DFT results

* ZnTaNbO₆ [No. 18], T/K = 600: r²SCAN frequency ω at which the normalized cumulative κL of 100 nm grains reaches 50% 66 cm^-1, frequency ω at which the normalized cumulative κL of 100 nm grains reaches 90% 334 cm^-1
* La3PtZn3 [Imm2]: r²SCAN spectral width of the hyperbolic regime 0.00 eV, interband ε2 averaged over 800–2500 nm 48
* RbHgSe [No. 25]: r2SCAN+rVV10 E_hull 126 meV atom⁻¹, energy of cohesion 2.13 eV/atom, D_calc 4.79 g/cm^3, energy of formation including the spin-orbit interaction -0.704 eV/atom
* Mn11As4Te5 [Cmme]: r2SCAN+rVV10 magnetic moment per atom 0.00 μB per atom
* ordered CaMg₁.₅Zn₀.₅ [No. 194]: r2SCAN+D4 near-Fermi-level density of states (DOS, window half-width ≈ 0.4 eV) 0.538 states/eV per atom
* Rb4Cu3Cl10 [I4/mmm]: r2SCAN+rVV10 NN Cu–Cl separation 2.38 Å, NN Rb–Cl separation 3.26 Å
* SrS₂(100)/YTaO₄(111̄) interface: r2SCAN+rVV10 with HSE06 band edges valence band discontinuity ΔEv (positive if higher in the film) 3.48 eV, conduction band discontinuity ΔEc (positive if higher in the film) 0.219 eV
* NaGeP [P63mc], (11-20) surface, 5.4 Å film: HSE06 surface EA 2.74 eV
* Ba₆SrMg₅ [No. 71]: r²SCAN reflection dip wavelength λ_dip 480 nm, R_min at the reflectivity dip 44 %
* beta-Ca2SiO4 [P21/c]: r²SCAN absolute ratio of negative- to positive-Grüneisen mode contributions to thermal expansion at room temperature, calculated with r²SCAN 0.00 %, direction-averaged CLTE at room temperature (full QHA with r2SCAN) 13.0 ×10⁻⁶ K⁻¹, Young's modulus × (r2SCAN average linear CTE at room temperature)² 21.3 J/(m³ K²) [experimental value: linear thermal expansion coefficient 14.4 10⁻⁶/K (β, mean)]
* Mn₃Ge₅ [No. 118]: r²SCAN D(EF) 0.56 per eV per atom
* Ba2TeCl2 [Pnma]: HSE06 calculated energy band gap 2.45 eV
* Nb₃Fe₈Pt [No. 156]: r²SCAN stiffness matrix element C11 302 GPa, stiffness matrix element C12 122 GPa, stiffness matrix element C13 97.0 GPa, stiffness matrix element C33 288 GPa, stiffness matrix element C44 67.9 GPa, stiffness matrix element C14 -1.0 GPa
* 8H-ZnS, -3.6% biaxial (101̄0) strain at constant perpendicular cell length: HISS calculated energy band gap 4.25 eV [experimental value: unstrained ZnS (8H, P63mc): band gap 3.83 eV]
* Pd₄Pt₅Zn₂ [No. 12]: r²SCAN interband ε2 averaged over 800–2500 nm 64
* Ba₂Hf₇O₁₆ [No. 148]: r²SCAN E_hull 46 meV atom⁻¹, energy of cohesion 7.46 eV/atom, D_calc 9.14 g/cm^3, energy of formation including the spin-orbit interaction -3.692 eV/atom
* BaScAuTe3 [Cmcm], -0.8% biaxial strain in the (001) plane: GGA-PBEsol (remark: doubtful: the gap is so narrow that the bands may be crossed or inverted) calculated min. direct gap 0.298 eV
* FeNi₃ [No. 139]: r²SCAN magnetic moment per atom 1.27 μB per atom [experimental value: Fe0.25Ni0.75 (Pm-3m): saturation moment per atom 1.22 μB (single crystal, 300 K, atomically ordered, volume magnetization)]
* Cu₉Ta₁₆O₄₈ [No. 69]: r2SCAN+U mean Bader basin volume V_Bader of Cu 9.7 Å^3, mean Bader basin volume V_Bader of Ta 9.0 Å^3, mean Bader basin volume V_Bader of O 12.9 Å^3
* InCrTe₄ [No. 12]: r2SCAN+rVV10 volume dependence of the magnetic moment, ∂ln m/∂ln V 0.65, K 46.3 GPa
* monoclinic LaVO₄, P_{V} defect, x_P = 25%: HSE06 calculated largest eigenvalue gap in the neighborhood of the Fermi level 5.196 eV, calculated occupied-unoccupied gap 5.196 eV [experimental value: undoped LaVO4 (monoclinic monazite, P21/c): band gap 3.5 eV (powder)]
* Pd₁₃Te₂ [No. 2]: r²SCAN D(EF) 0.66 per eV per atom
* defect chalcopyrite ZnGa₂S₄ [No. 82], V_{Ga} defect, Wyckoff position 2b at (0, 0, 0.5), most favourable chemical potential limit for the defect: r2SCAN with HSE06 band edges (remark: further charges may be stable) defect formation energy at the valence band maximum (q = +3) 0.72 eV, defect formation energy at the valence band maximum (q = +2) 0.98 eV, defect formation energy at the valence band maximum (q = +1) 1.80 eV, defect formation energy at the valence band maximum (q = 0) 3.65 eV, defect formation energy at the valence band maximum (q = -1) 4.65 eV, defect formation energy at the valence band maximum (q = -2) 6.27 eV
* C₃₀H₂₄Cl₆N₄O₈Zn₂ [No. 2]: r2SCAN+rVV10 electron effective mass along the a axis 8.4 m0